First-principles data

[DFT (r2SCAN)] Li2Se (Pnma): mean atomic volume = 16.8 Å3/atom; vs expt.: Li2Se (Fm-3m): volume 18.05 Å³/atom (diffraction)
[DFT (PBEsol)] Na2LiRhH6 (P-3m1): mean atomic volume = 11.4 Å3/atom
[HISS+SOC] SnNb2O6 (C2/c): mean atomic volume = 12.8 Å3/atom; vs expt.: volume 12.87 Å³/atom (diffraction)
[DFT (r2SCAN)] BaO6PbTi2 (Amm2): mean atomic volume = 12.8 Å3/atom
[r2SCAN+rVV10] C15H13N3 (P-1): mean atomic volume = 9.3 Å3/atom
[r2SCAN+rVV10] Br5CdK2Rb (I4/mcm): mean atomic volume = 33.0 Å3/atom
[DFT (PBEsol)] Mg3SSe2 (Immm): mean atomic volume = 19.2 Å3/atom
[DFT (PBEsol)] In3AlGaP2As3 (Pm): mean atomic volume = 24.9 Å3/atom
[DFT (r2SCAN)] Al7La (Fm-3m): mean atomic volume = 19.2 Å3/atom
[DFT (r2SCAN)] KGe3P3 (Pmc21): mean atomic volume = 25.7 Å3/atom
[DFT (r2SCAN)] Se3V2 (P1): mean atomic volume = 21.0 Å3/atom
[DFT (r2SCAN)] Ag3Pt5 (Amm2): mean atomic volume = 16.0 Å3/atom
[DFT (PBEsol)] Nb2MoO8 (Cmm2), at 7.5 GPa: mean atomic volume = 13.3 Å3/atom
[DFT (PBEsol)] Cu3Ni4 (I4/mmm), biaxial ε_∥ = +0.75%, (001) plane: mean atomic volume = 10.8 Å3/atom
[hybrid DFT (HSE06)] Y2Rh3Si (R-3m): mean atomic volume = 17.1 Å3/atom
[DFT (r2SCAN)] HSeU (P-6m2): mean atomic volume = 18.2 Å3/atom
[DFT (r2SCAN)] Ag2MgScF7 (Imm2): mean atomic volume = 13.7 Å3/atom
[DFT (r2SCAN)] Al4NbTi (Amm2): mean atomic volume = 15.9 Å3/atom
[DFT (r2SCAN)] Ir8Rh2Ta (C2/m): mean atomic volume = 14.4 Å3/atom
[HSE06+D3] Er2S2Se (Immm): mean atomic volume = 25.4 Å3/atom
[PET-OMAD-S (machine-learned potential)] Na2HgSiS4 (I-42m): mean atomic volume = 24.1 Å3/atom
[DFT (r2SCAN)] Hf5MgN6 (C2/m): mean atomic volume = 11.4 Å3/atom
[r2SCAN+U] Li4Cr2Sn3V3O16 (P1): mean atomic volume = 10.7 Å3/atom
[DFT (r2SCAN)] Ag2Al3Zn2 (C2/m): mean atomic volume = 16.3 Å3/atom
[r2SCANh] orthorhombic Ru2Si3: mean atomic volume = 13.6 Å3/atom; vs expt.: volume 13.45 Å³/atom (diffraction)
[r2SCAN+rVV10] AsBa6OP2 (P21/c): mean atomic volume = 33.9 Å3/atom
[hybrid DFT (HSE06)] Ga2AlBP4 (P3m1), +3% biaxial strain in the (10-10) plane: mean atomic volume = 19.0 Å3/atom
[vdW-DF3-opt2] Al2Pt2TaV (P-4m2): mean atomic volume = 17.6 Å3/atom
[r2SCAN+rVV10] Cl8KScSr2 (P2/m): mean atomic volume = 29.9 Å3/atom
[HISS] CuIn2LaSi (Imm2): mean atomic volume = 21.9 Å3/atom
[r2SCAN+rVV10] Pt3S16Ta4 (C2/m): mean atomic volume = 19.4 Å3/atom
[r2SCAN+U] BaCs2NpO5 (Immm): mean atomic volume = 20.8 Å3/atom